Computed values

Crystal; Symmetry; System; Method; Remark; Result; measured
orthorhombic YLaO₃; Pnma, orthorhombic; -; r2SCAN; -; "electronic dielectric constant 4.25; lattice contribution to the static dielectric constant 35.6; refractive index (RI) 2.06; n_max − n_min 0.062; below-bandgap Fresnel reflectance 0.120; electronic contribution to the polarizability 9.48 Å³ per formula unit"; -
VNi12Zn3; P4/mmm; -; r2SCAN; -; electronic density of states at the Fermi level N(EF) 0.59 per eV per atom; -
HfTiCSb; P63mc; -; r2SCAN; -; compression modulus 149 GPa; -
Mo₄W₃; I4/mmm, tetragonal; -; r2SCAN; -; phonon-limited resistivity at room temperature along the most conductive direction (r2SCAN) 6.47 μΩ-cm; -
ZrHfO₄; Pc, monoclinic; Si_Hf-Al_Zr complex, long-range-ordered alloy; r2SCAN; "the host may rearrange around Al_Zr–Si_Hf(+2); the host may rearrange around Al_Zr(+1)"; pairing energy for Al_Zr• + Si_Hf• ⇌ (Al_Zr-Si_Hf)•• (energy released on pairing) 0.73 eV; -
Al₂CuMn; P4/mmm, tetragonal; -; r2SCAN; -; "interband imaginary permittivity ε″ at 0.5 eV 49; interband imaginary permittivity ε″ at 0.75 eV 44; interband imaginary permittivity ε″ at 1 eV 43; interband imaginary permittivity ε″ at 1.25 eV 34; interband imaginary permittivity ε″ at 1.5 eV 29; interband imaginary permittivity ε″ at 2 eV 26"; -
AlZn₁₁Mg₁₇; Cm, monoclinic; -; r2SCAN; -; "principal EFG component Vzz at the Al site -0.36 ×10²¹ V/m²; aluminum electric field gradient (EFG) asymmetry parameter 0.23; Al quadrupolar coupling magnitude 1.27 MHz; highest Al NQR frequency 0.378 MHz"; -
Ti₃La₄O₁₂; P1̄, triclinic; -; HSE06; -; "calculated direct gap Eg^dir 4.98 eV; calculated band gap including spin-orbit coupling 4.85 eV"; Ti3La4O12 (R-3): band gap 3.95 eV (powder, diffuse reflectance onset)